Simulation summary

HSE06 run on K2PdAs2 in Cmcm, orthorhombic finished: calculated electronic band gap = 1.54 eV
vdW-DF-cx run on MgAl2H8 (magnesium tetrahydroaluminate) in P-3m1, trigonal finished: ρ = 1.04 g cm⁻³, decomposition energy (negative if stable) = 55 meV/atom [lab value: density = 1.1 g/cm³]
GFN1-xTB (tight binding) run on ordered In0.5Ga0.5P in P3m1, trigonal, under +3.6% shear between [1-100] and [11-20] (remark: without LO-TO splitting) finished: highest optical phonon frequency at Γ = 342 1/cm [lab value: unstrained In0.5Ga0.5P (alloy, F-43m): highest zone-centre phonon = 372 cm⁻¹ (infrared transmission)]
PBEsol run on cubic perovskite CaNiH3, compare: mixture finished: PBEsol equilibrium volume = 8.42 Å^3/atom, energy of formation ΔEf (GGA-PBEsol) = -0.553 eV/atom [lab value: volume = 8.96 Å³/atom (diffraction)]
r2SCAN run on otavite (CdCO3) in R-3c finished: atomic volume = 11.6 Å^3/atom [lab value: volume = 11.39 Å³/atom (diffraction)]
r2SCAN run on ordered Ga0.5Al0.5Sb in P-4m2, tetragonal finished: atomic volume = 29.2 Å^3/atom
r2SCAN+rVV10 run on Cs2C12(C2O4) in P-1, triclinic finished: ρ = 2.75 g cm⁻³, decomposition energy (negative if stable) = 99 meV/atom, cohesive energy per atom = 6.63 eV/atom
PBEsol run on Sr3LaBi2 in Immm, orthorhombic finished: ΔHf = -0.74 eV/atom